Computed values

r²SCAN predicts that Pb3Si13 in R3m has an a-axis length of 4.022 Å, a cell parameter along the c axis of 79.65 Å, a crystal density of 4.405 g/cm3, a nearest-neighbor distance averaged over all atoms of 2.402 Å, a minimum first-shell coordination distance d$_{min}$ of Pb of 2.564 Å and a maximum distance from Pb to its first-shell neighbors of 2.663 Å.

r²SCAN predicts that Hf substituting for Nb (site 2 of 3) in ZrNb5C5 in P-1 (1 in 15) has an a-axis length of 4.548 Å, a unit-cell edge length b of 5.516 Å, a cell parameter along the c axis of 6.353 Å, an average distance from the dopant site to its 5 nearest neighbors of 2.259 Å and a volumetric strain based on volume per atom of 0.633 %.

r²SCAN predicts that a Zn-on-Ag substitution (next to 4 Ag and 8 Au) in Au$_{2}$Ag$_{3}$ in I4/mmm (1 in 15) has an a-axis length of 2.899 Å, a cell parameter along the c axis of 20.48 Å, an average distance from the dopant site to its 12 nearest neighbors of 2.865 Å and a volumetric strain based on volume per atom of -0.673 %.

r²SCAN gives D019 MoCo$_{3}$ an a-axis length of 5.047 Å, a cell parameter along the c axis of 4.112 Å, a crystal density of 9.985 g/cm3 and a nearest-neighbor distance averaged over all atoms of 2.483 Å. When it is measured, a = 5.13 Å (Ni3Sn type).

r2SCAN+D3(BJ) gives Te$_{3}$As$_{4}$ in R-3m an a-axis length of 3.966 Å, a cell parameter along the c axis of 79.48 Å, a crystal density of 6.280 g/cm3, a nearest-neighbor distance averaged over all atoms of 2.765 Å, a minimum first-shell coordination distance d$_{min}$ of As of 2.594 Å and a maximum distance from As to its first-shell neighbors of 2.962 Å.

r²SCAN predicts that SnSi$_{5}$C$_{2}$Ge$_{4}$ in P1 has an a-axis length of 3.640 Å, a unit-cell edge length b of 6.025 Å and a cell parameter along the c axis of 10.08 Å.

HSE gives alpha-manganese arsenide an a-axis length of 3.807 Å and a cell parameter along the c axis of 5.949 Å. In the lab, it shows a = 3.724, c = 5.706 Å (α, NiAs type).

r²SCAN predicts that V substituting for Rh in Rh in Fm-3m (12.5% V) has an a-axis length of 3.787 Å, an average distance from the dopant site to its 12 nearest neighbors of 2.678 Å and a volumetric strain based on volume per atom of -0.993 %.

r²SCAN predicts that La2Fe2CoPtB4 in C222 has an a-axis length of 5.252 Å, a unit-cell edge length b of 10.21 Å, a cell parameter along the c axis of 5.255 Å, a crystal density of 8.089 g/cm3, a nearest-neighbor distance averaged over all atoms of 2.200 Å and a minimum first-shell coordination distance d$_{min}$ of B of 1.936 Å.

r²SCAN gives bismite (bismuth(III) oxide) (+4.5% biaxial strain in the (001) plane) an a-axis length of 6.146 Å, a unit-cell edge length b of 8.549 Å, a cell parameter along the c axis of 7.442 Å, a crystal density of 8.694 g/cm3, a nearest-neighbor distance averaged over all atoms of 2.152 Å and a minimum first-shell coordination distance d$_{min}$ of Bi of 2.121 Å. In experiments on Bi2O3 (alpha, monoclinic, P21/c), a = 5.849, b = 8.164, c = 7.504 Å (300 K, synchrotron powder XRD, on the paper's own axes). In experiments on unstrained Bi2O3 (α (bismite), P21/c), the density is 9.371 g/cm³ (298 K, X-ray density).

r²SCAN predicts that Ti$_{4}$O in Pmmm has an a-axis length of 4.455 Å, a unit-cell edge length b of 5.782 Å and a cell parameter along the c axis of 8.222 Å.

r2SCAN+rVV10 predicts that Be3Mn4Si3O12S in P-43n has an a-axis length of 8.237 Å. As measured, Be3Mn4Si3O12S (P-43n) has a = 8.25 Å (helvine).

r2SCAN0 gives SnP$_{2}$S$_{6}$ in R3 an a-axis length of 6.029 Å and a cell parameter along the c axis of 20.339 Å. Measurements on it find a = 5.999, c = 19.424 Å (layered rhombohedral R3, hexagonal setting).

HSE predicts that clinopyroxene cobalt metagermanate has an a-axis length of 9.666 Å, a unit-cell edge length b of 9.074 Å and a cell parameter along the c axis of 5.185 Å. Experiment gives it a = 9.662, b = 8.993, c = 5.17 Å (monoclinic pyroxene, 300 K, powder XRD, on the paper's own axes).

HSE gives Pb$_{4}$SnSTe$_{4}$ in R-3m an a-axis length of 4.504 Å, a cell parameter along the c axis of 55.22 Å, a crystal density of 7.650 g/cm3, a nearest-neighbor distance averaged over all atoms of 3.158 Å, a minimum first-shell coordination distance d$_{min}$ of S of 3.040 Å and a maximum distance from S to its first-shell neighbors of 3.040 Å.

r²SCAN predicts that MgCd$_{2}$Te$_{3}$ in Cm has an a-axis length of 17.10 Å, a unit-cell edge length b of 4.616 Å and a cell parameter along the c axis of 10.97 Å.

GGA-PBEsol predicts that Ga substituting for Al in MnIr3Al2 in P4/mmm (1 in 8) has an a-axis length of 2.959 Å, a cell parameter along the c axis of 9.207 Å, an average distance from the dopant site to its 8 nearest neighbors of 2.579 Å and a volumetric strain based on volume per atom of 0.235 %.

r2SCAN+D3(BJ) gives HfSTe in P3m1 an a-axis length of 3.791 Å, a cell parameter along the c axis of 19.08 Å, a crystal density of 7.093 g/cm3 and a nearest-neighbor distance averaged over all atoms of 2.650 Å.

HSE06+D3 gives C$_{4}$H$_{12}$Si in Pnma (at 6 GPa) an a-axis length of 11.71 Å, a unit-cell edge length b of 7.025 Å, a cell parameter along the c axis of 5.657 Å, a crystal density of 1.260 g/cm3, a nearest-neighbor distance averaged over all atoms of 1.130 Å and a minimum first-shell coordination distance d$_{min}$ of C of 1.083 Å. Experimentally, C4H12Si (Pnma) has a = 13.131, b = 8.198, c = 6.329 Å (single crystal, 100 K, single-crystal X-ray diffraction, on the paper's own axes).

HSE predicts that Te$_{3}$SeO$_{8}$ in C2 (at 2 GPa) has an a-axis length of 6.696 Å, a unit-cell edge length b of 6.852 Å, a cell parameter along the c axis of 7.486 Å, a crystal density of 5.703 g/cm3, a nearest-neighbor distance averaged over all atoms of 1.823 Å and a minimum first-shell coordination distance d$_{min}$ of Se of 1.676 Å.

r²SCAN gives TaTiSi3C5 in Cm an a-axis length of 10.49 Å, a unit-cell edge length b of 3.183 Å, a cell parameter along the c axis of 7.995 Å, a crystal density of 5.324 g/cm3, a nearest-neighbor distance averaged over all atoms of 1.919 Å and a conventional-cell β of 119.3 deg.

r²SCAN predicts that rhenium heptoxide (Re$_{2}$O$_{7}$) in P2$_{1}$2$_{1}$2$_{1}$ has an a-axis length of 5.472 Å, a unit-cell edge length b of 12.578 Å and a cell parameter along the c axis of 15.384 Å. When Re2O7 (P212121) is measured, a = 5.448, b = 12.508, c = 15.196 Å (diffraction, on the paper's own axes).

r²SCAN gives VB3 in R-3m an a-axis length of 2.936 Å, a cell parameter along the c axis of 24.98 Å, a crystal density of 4.456 g/cm3, a nearest-neighbor distance averaged over all atoms of 1.820 Å, a minimum first-shell coordination distance d$_{min}$ of B of 1.695 Å and a maximum distance from B to its first-shell neighbors of 2.145 Å.

r²SCAN gives Pd substituting for Al in MnAl in Pm-3m (1 in 16) an a-axis length of 3.041 Å, an average distance from the dopant site to its 8 nearest neighbors of 2.699 Å and a volumetric strain based on volume per atom of 0.956 %.

GGA-PBEsol predicts that RuGe in C2/m (-2% uniaxial strain along [001]) has an a-axis length of 11.71 Å, a unit-cell edge length b of 3.882 Å, a cell parameter along the c axis of 5.436 Å, a crystal density of 9.599 g/cm3, a nearest-neighbor distance averaged over all atoms of 2.510 Å and a minimum first-shell coordination distance d$_{min}$ of Ru of 2.484 Å.

r²SCAN gives a La-on-Ba substitution in BaSrPt$_{2}$Ga$_{2}$ in P-3m1 (1 in 4) (remark: doubtful: the k-mesh, or the interpolation on it, may be too coarse) an a-axis length of 4.384 Å, a cell parameter along the c axis of 8.913 Å, an average distance from the dopant site to its 12 nearest neighbors of 3.376 Å and a volumetric strain based on volume per atom of -1.927 %.

rev-vdW-DF2 gives ScICl in C2/m an a-axis length of 14.12 Å, a unit-cell edge length b of 3.805 Å, a cell parameter along the c axis of 6.394 Å, a crystal density of 4.209 g/cm3 and a nearest-neighbor distance averaged over all atoms of 2.699 Å.

r²SCAN predicts that scandium monotelluride (ScTe) in P6$_{3}$/mmc has an a-axis length of 4.131 Å, a cell parameter along the c axis of 13.75 Å, a crystal density of 5.640 g/cm3, a nearest-neighbor distance averaged over all atoms of 2.919 Å, a minimum first-shell coordination distance d$_{min}$ of Sc of 2.898 Å and a maximum distance from Sc to its first-shell neighbors of 2.983 Å. Measurements on it find a = 4.097, c = 13.602 Å (293 K, diffraction). Measurements on ScTe (hexagonal, P63/mmc) find a density of 5.65 g/cm³ (298 K).

r2SCAN+D3(BJ) gives a two-dimensional (2D) nanosheet of tantalum diselenide (TaSe$_{2}$) (two layers, turned 180°, Se over Se) an a-axis length of 3.487 Å, a nearest-neighbor distance averaged over all atoms of 2.591 Å, a separation of the outermost nuclei along the surface normal of 10.12 Å and a centre-to-centre interlayer spacing of 6.857 Å.

r2SCAN+D3(BJ) gives AgS$_{2}$TaO$_{7}$ in Cmcm (+1.6% biaxial strain in the (100) plane) an a-axis length of 10.61 Å, a unit-cell edge length b of 7.819 Å, a cell parameter along the c axis of 7.281 Å, a crystal density of 5.112 g/cm3, a nearest-neighbor distance averaged over all atoms of 1.692 Å and a minimum first-shell coordination distance d$_{min}$ of O of 1.491 Å.

GGA-PBEsol predicts that Mg$_{2}$ZrCu in P4/mmm has an a-axis length of 3.002 Å, a cell parameter along the c axis of 8.115 Å, a crystal density of 4.619 g/cm3 and a nearest-neighbor distance averaged over all atoms of 2.777 Å.

r²SCAN gives rhombohedral Lu$_{6}$MoO$_{12}$ (-1% uniaxial strain along [0001]) an a-axis length of 9.640 Å, a cell parameter along the c axis of 9.045 Å, a crystal density of 9.155 g/cm3, a nearest-neighbor distance averaged over all atoms of 2.068 Å, a minimum first-shell coordination distance d$_{min}$ of Mo of 1.933 Å and a maximum distance from Mo to its first-shell neighbors of 1.933 Å. Experiment gives unstrained Lu6MoO12 (R-3) a = 9.594, c = 9.127 Å (powder X-ray diffraction).